Calculated properties

Within r2SCAN meta-GGA, Zr2VO5(PO4) (Aem2) is found to have a calculated direct gap Eg^dir of 3.51 eV. Hg2Nb2O6Se (I-42d) was studied in HSE06 hybrid DFT, where its calculated direct gap Eg^dir equals 3.28 eV and its bandgap calculated with spin–orbit coupling (SOC) equals 3.17 eV. Mg3GeSe4 (I4/mmm) was studied in HSE06 hybrid DFT, where its calculated direct gap Eg^dir equals 0.97 eV. Pd2GaBr7 (P-1) was studied in r2SCAN+rVV10, where its calculated direct gap Eg^dir equals 1.03 eV. Within HSE06 hybrid DFT, Zr3Rh2IrBi3 (Imm2) is found to have a calculated direct gap Eg^dir of 1.52 eV. TlHgCl2 (I4/mmm) was studied in HSE06 hybrid DFT, where its calculated direct gap Eg^dir equals 3.27 eV. InSbO4 (Cmmm) was studied in HSE06 hybrid DFT, where its calculated direct gap Eg^dir equals 2.56 eV. Experimentally, NaAlH4 (I41/a) has a density of 1.28 g/cm³ (tetragonal). Within HSE06 hybrid DFT, NaAlH4 (I41/a) is found to have a calculated direct gap Eg^dir of 5.97 eV, a ρ_calc of 1.31 g/cc and a decomposition energy (negative if stable) of -19 meV atom⁻¹. Experimentally, ScVO4 (I41/amd) has an optical gap of 3.49 eV (77 K, lowest band of the luminescence excitation spectrum). zircon-type ScVO4 (I41/amd) was studied in HSE06 hybrid DFT, where its calculated direct gap Eg^dir equals 4.17 eV. Within HSE06 hybrid DFT, LuSeI (Pmmn) is found to have a calculated direct gap Eg^dir of 3.11 eV. ZnBe3Se4 (I-42m) was studied in r2SCANh, where its calculated direct gap Eg^dir equals 3.67 eV, its ρ_calc equals 4.60 g/cc and its decomposition energy (negative if stable) equals 16 meV atom⁻¹. Within HSE06 hybrid DFT, LiB2N2I (Imm2) is found to have a calculated direct gap Eg^dir of 5.41 eV. ThHf2Te6 (P-31m) was studied in HSE06 hybrid DFT, where its calculated direct gap Eg^dir equals 1.51 eV. YCd2GaS4 (P-3m1) was studied in HSE06 hybrid DFT, where its calculated direct gap Eg^dir equals 1.98 eV, its ρ_calc equals 4.28 g/cc and its decomposition energy (negative if stable) equals 108 meV atom⁻¹. Within r2SCAN meta-GGA, SrSn2As2 (P-3m1) is found to have a calculated direct gap Eg^dir of 0.18 eV. Measurements on PbTe (Fm-3m) find a smallest direct gap of 0.32 eV (rocksalt, 300 K). B1 PbTe was studied in r2SCAN+rVV10, where its calculated direct gap Eg^dir equals 1.02 eV.